DFT results

ScMgCu₁₀ (space group Pmmm, no. 47); r2SCAN meta-GGA; distance to the convex hull: 47 meV/atom; cohesive energy (E_coh): 3.79 eV/atom; total DOS at the Fermi energy: 0.42 per eV per atom; bare electronic specific heat coefficient γ: 12.0 mJ/(mol K²); calculated density: 7.16 g cm⁻³
CsK₂P₂ (space group C2/m, no. 12); r²SCAN+rVV10; distance to the convex hull: 33 meV/atom; cohesive energy (E_coh): 2.42 eV/atom; total DOS at the Fermi energy: 0.51 per eV per atom; bare electronic specific heat coefficient γ: 6.05 mJ/(mol K²); calculated density: 2.95 g cm⁻³
HfTi2MnCo8 (space group R3m); r2SCAN meta-GGA; distance to the convex hull: 41 meV/atom; cohesive energy (E_coh): 4.97 eV/atom; total DOS at the Fermi energy: 0.79 per eV per atom; bare electronic specific heat coefficient γ: 22.2 mJ/(mol K²); calculated density: 8.76 g cm⁻³; energy of formation including the spin-orbit interaction: -0.246 eV/atom
Pa₂BeB₁₀ (space group Cmmm, no. 65); r²SCAN, harmonic, at constant volume; harmonic vibrational heat capacity at 298 K calculated with r2SCAN: 186 J/(mol K)
WNi₂Zn (space group P4/mmm, no. 123); r2SCAN meta-GGA; distance to the convex hull: 58 meV/atom; cohesive energy (E_coh): 4.78 eV/atom; total DOS at the Fermi energy: 0.62 per eV per atom; bare electronic specific heat coefficient γ: 5.84 mJ/(mol K²); calculated density: 12.35 g cm⁻³; energy of formation including the spin-orbit interaction: -0.086 eV/atom
L12 FeNi3 (space group Pm-3m); r2SCAN meta-GGA; V(300 K): 10.97 A^3/atom; density at 300 K: 8.78 g cm⁻³; static-lattice bulk modulus: 212 GPa; bulk modulus at 0 K: 207 GPa; bulk modulus at 300 K: 202 GPa; isobaric heat capacity at 300 K: 94.4 J/(mol K); vs lab value: volume = 11.14 Å³/atom (diffraction)
La₂Ni₃CuGe₄ (space group P4̄m2, no. 115); r2SCAN meta-GGA; distance to the convex hull: 5 meV/atom; cohesive energy (E_coh): 4.80 eV/atom; total DOS at the Fermi energy: 0.48 per eV per atom; bare electronic specific heat coefficient γ: 11.3 mJ/(mol K²); calculated density: 7.76 g cm⁻³
Er₂Ni₂Al (space group Immm, no. 71); PBEsol+DMFT; electronic heat capacity coefficient: 7.365 mJ/(mol K²)